| compound | symmetry | system | method | result | measured |
|---|---|---|---|---|---|
| MnCrMoO6 | P42nm | - | r2SCAN meta-GGA | magnetic moment 0.0 μB per atom | - |
| IrNiGeSi | P4mm | - | GGA-PBEsol | density ρ 11.04 g/cm3; average nearest-neighbor distance 2.421 Å; cell length a 3.258 Å; c-axis lattice parameter 4.984 Å; ⟨d_NN⟩ (Ir site, 6-fold coordination) 2.476 Å | - |
| bct tin | I4/mmm | - | r2SCAN meta-GGA | near-Fermi-level density of states (DOS, window half-width ≈ 0.2 eV) 0.496 states/eV per atom; average Fermi velocity 16.15 10⁵ m/s | - |
| KMnSb | P4/nmm | - | HSE06 hybrid DFT | computed minimum direct band gap 1.74 eV | - |
| CaIBr (calcium bromide iodide) | Pnma | - | r²SCAN+rVV10 | Debye sound velocity 1.78 km s⁻¹; fastest elastic wave speed in any crystal direction 3.16 km s⁻¹; minimum sound velocity over all directions 1.37 km s⁻¹; polycrystalline acoustic impedance 11.2 MRayl; κ_min (Cahill, 300 K) 0.31 W/m-K | - |
| NaScBe4P4 | P-3m1 | - | HSE06 hybrid DFT | computed bandgap energy 0.1 eV | - |
| Tl2HgI4 | I-42m | - | r2SCAN meta-GGA | density ρ 6.48 g/cm3; energy relative to the most stable decomposition products 8 meV/atom; cohesive energy (E_coh) 1.97 eV per atom | - |
| LiI | Fm-3m | - | DFT-LDA | volume 24 Å3/atom | volume = 27.00 Å³/atom (diffraction) |
| FeCo3 | Immm | transition: Curie | r²SCAN linear response, mean field | mean-field Curie temperature from linear-response theory 2813 K | - |
| LuMgO(BO3) | C2/m | - | GGA-PBE | volume 11 Å3/atom | - |
| NbCoAs | Pnma | - | GGA-PBE | formation energy -0.5 eV per atom | - |
| orthorhombic silicon disulfide | Ibam | gap: G0W0 | the Bethe-Salpeter equation (on r²SCAN's bands, from G0W0's gap) | computed optical gap (first bright exciton, based on the G₀W₀ band gap) 5.17 eV | - |
| ScPb2PS6 | Fm-3m | at 4 GPa | optB86b-vdW | near-Fermi-level density of states (DOS, window half-width ≈ 0.2 eV) 0.424 states/eV per atom | - |
| CaZr2N3 | P-3m1 | - | r2SCAN meta-GGA | density ρ 5.72 g/cm3; energy relative to the most stable decomposition products -12 meV/atom; total density of states (TDOS) at E_F 0.19 per eV per atom | - |
| zinc-blende ZnSe | - | - | GGA-PBEsol | volume 22 Å3/atom | volume = 22.55 Å³/atom (diffraction) |
| Rb2Cu3AlF12 | C2 | double counting: fixed, kelvin: 600 | PBEsol+DMFT at 600 K with a fixed double counting, paramagnetic | paramagnetic DMFT band gap 0.0 eV; largest screened local moment along one axis from paramagnetic DMFT 1.4 Bohr magnetons; largest equal-time local moment along one axis in DMFT 1.49 Bohr magnetons | - |
| K2O2 (potassium peroxide) | P63/mmc | - | GGA-PBE | density ρ 2.42 g/cm3; energy relative to the most stable decomposition products 52 meV/atom; cohesive energy (E_coh) 2.99 eV per atom | K2O2 (Cmce): density = 2.4 g/cm³ |
| CoO(OH) (cobalt oxyhydroxide) | Pmn21 | no spin | r2SCAN meta-GGA | modulus of rigidity (G) 152 GPa; elastic modulus 372 GPa | - |
| tetragonal PbTiO3 | P4mm | -0.8% biaxial strain in the (001) plane | DFT-LDA | volume 12 Å3/atom | unstrained PbTiO3 (P4mm): volume = 12.67 Å³/atom (158 K, diffraction) |
| perovskite potassium vanadium trifluoride | - | - | r²SCAN+U+rVV10 | largest local moment 2.24 Bohr magnetons; saturation magnetisation μ_0M_s 0.00 T; lowest energy among non-FM spin configurations, referenced to FM -39 meV per magnetic atom | - |
| TaVO5 | I4mm | - | r2SCAN meta-GGA | computed bandgap energy 0.4 eV | - |
| SrZrO3 | Pnma | - | r²SCAN+rVV10 | density ρ 5.47 g/cm3; energy relative to the most stable decomposition products 117 meV/atom; cohesive energy (E_coh) 6.83 eV per atom | density = 5.52 g/cm³ (theoretical (X-ray) density, alternative report) |
| CsCuCdS2 | I-4m2 | - | HSE06 hybrid DFT | computed minimum direct band gap 2.32 eV | - |
| Li2YIO6 | R-3 | - | DD-r²SCANH with spin-orbit coupling | computed bandgap energy 6.6 eV | - |